DFT results

[r2SCAN meta-GGA] LaMgGa2Al2 (space group #164): La 5d partial density of states at the Fermi level per eV per La atom = 0.50, La 4f partial density of states at the Fermi level per eV per La atom = 0.053, Ga 4s partial density of states at the Fermi level per eV per Ga atom = 0.061, Ga 4p partial density of states at the Fermi level per eV per Ga atom = 0.22, Al 3p partial density of states at the Fermi level per eV per Al atom = 0.20
[r2SCAN's bands fitted to HSE06's (with spin-orbit coupling)] Sr3TaAs3O (space group Pnma): SOC-included HSE06 gap of the input bands = 1.83 eV
[r2SCAN meta-GGA] RaMg2Sb2O8 (space group #148): high-frequency dielectric constant ε∞ (r2SCAN) = 3.28
[r2SCAN meta-GGA] Sc5Al3C4 (space group P4/mbm): elastic tensor component C11 = 214 GPa, elastic tensor component C12 = 75.4 GPa, elastic tensor component C13 = 70.4 GPa, elastic tensor component C33 = 277 GPa, elastic tensor component C44 = 105 GPa, elastic tensor component C66 = 79.7 GPa
[r2SCAN+U] NaAc2WO6 (space group #148): average QTAIM charge of Na = 0.86 e, average QTAIM charge of Ac = 2.28 e, average QTAIM charge of W = 2.82 e, average QTAIM charge of O = -1.37 e
[r2SCAN meta-GGA] V6IrPt (space group #200): volume-normalized absorption cross section of a small nanosphere in water (400–700 nm) = 10 μm²/μm³, volume-normalized absorption cross section of a small nanosphere in water (700–1350 nm) = 2.7 μm²/μm³
[r2SCAN meta-GGA] Ti3TaAl2C2 (space group #156): D(E) averaged from about 0.2 eV below to about 0.2 eV above EF = 0.348 states/eV per atom
[HSE06 hybrid DFT] Zr3O (space group #167), on the lattice of Zr3N: D(E) averaged from about 0.2 eV below to about 0.2 eV above EF = 0.258 states/eV per atom
[r2SCAN+rVV10] As0.35Se0.34Sb0.31 glass (remark: a learned potential made the glass; this method failed its lab check; its conductivities tend to be low): κAF(300 K) = 0.156 W/mK, heat diffusivity at 300 K = 0.113 mm²/s
[r2SCAN+rVV10 with HSE06 band edges] Cd4Te3Se (space group R3m), In on Cd's site, site 3a at 0 0 0.74: (0/1+) thermodynamic transition level above the valence band edge = 1.18 eV, (0/1+) thermodynamic transition level below the conduction band edge = 0.01 eV
[r2SCAN+U] Fe2O(PO4) (space group #15): phonon free energy at 50 K = 81 meV/atom, phonon free energy at 100 K = 80 meV/atom, phonon free energy at 200 K = 72 meV/atom, phonon free energy at 298 K = 58 meV/atom, phonon free energy at 600 K = -21 meV/atom, phonon free energy at 1000 K = -177 meV/atom
[HSE06 hybrid DFT] B2 RbF: calculated smallest valence-to-conduction band separation at the same k-point = 8.40 eV, calculated fundamental gap including spin–orbit effects = 8.37 eV [observed: RbF (Fm-3m): band gap = 10.3 eV, optical gap = 9.5 eV (lowest absorption peak)]
[r2SCAN meta-GGA] ZrGeO4 (space group I41/a), at 600 K: upper cut-off frequency enclosing 50% of the integrated spectral thermal conductivity κ(ω) = 102 cm⁻¹, upper cut-off frequency enclosing 90% of the integrated spectral thermal conductivity κ(ω) = 299 cm⁻¹
[r2SCAN meta-GGA] Fr4Pa3O10 (space group I4/mmm): plasma frequency = 1.31 eV, RMS Fermi velocity = 1.82 ×10⁵ m/s, electrical resistivity times electron MFP = 54.2 ×10⁻¹⁶ Ω m², lowest Drude plasma frequency = 0.94 eV, maximum plasma frequency = 1.46 eV, ρλ along the most favorable axis = 44.2 ×10⁻¹⁶ Ω m²
[DFT (PBEsol)] NaLaSnO4 (space group #129): incompressibility = 107 GPa
[HSE12s] costibite CoSbS (space group Pmn21) (remark: doubtful): calculated band gap = 0.86 eV [observed: CoSbS (pararammelsbergite type, Pbca): band gap = 0.5 eV (thermal gap, from data above 600 K, resistivity vs temperature)]
[PET-OMAD-S (machine-learned potential)] Sc4RhAg3 (space group #123): lowest optical phonon frequency at Γ (imaginary shown as negative) = 60.73 cm⁻¹
[r2SCAN+U] CaMnP2O7 (space group #2), at 300 K: heat-carrier mean free path (median) = 7.9 nm, median velocity of the phonons responsible for heat conduction = 2.9 km s⁻¹, median heat-carrier lifetime = 2.6 ps
[r2SCAN meta-GGA] Ca2Au4Zn3Ge (space group #115): average QTAIM charge of Ca = 1.48 e, average QTAIM charge of Au = -1.00 e, average QTAIM charge of Zn = 0.32 e, average QTAIM charge of Ge = 0.06 e
[r2SCAN+U] orthorhombic YCrO3: exothermicity of the reaction with ice = 0.08 eV per molecule
[r2SCAN meta-GGA] Cu3Au6Ga2 (space group P-1): density of states at the Fermi level with spin-orbit coupling = 0.28 per eV per atom
[HSE06 + SOC] Cu2HgSiTe3S (space group #8): undoped thermopower S at 600 K with relaxation time inversely proportional to the DOS = -457 μV/K, undoped thermopower S at 900 K with relaxation time inversely proportional to the DOS = -349 μV/K
[r2SCAN meta-GGA] Zr5Ru3 (space group P4/mmm): E_f = -0.53 eV per atom
[r2SCAN meta-GGA] WPd2Au (space group #123): electric field gradient asymmetry η at the tungsten nucleus = 0.00, electric field gradient Vzz at Pd = -0.88 ×10²¹ V/m², electric field gradient asymmetry η at the palladium nucleus = 0.00, size of the Pd NMR quadrupolar coupling CQ = 14.0 MHz, position of the highest-frequency peak in the palladium NQR spectrum = 4.21 MHz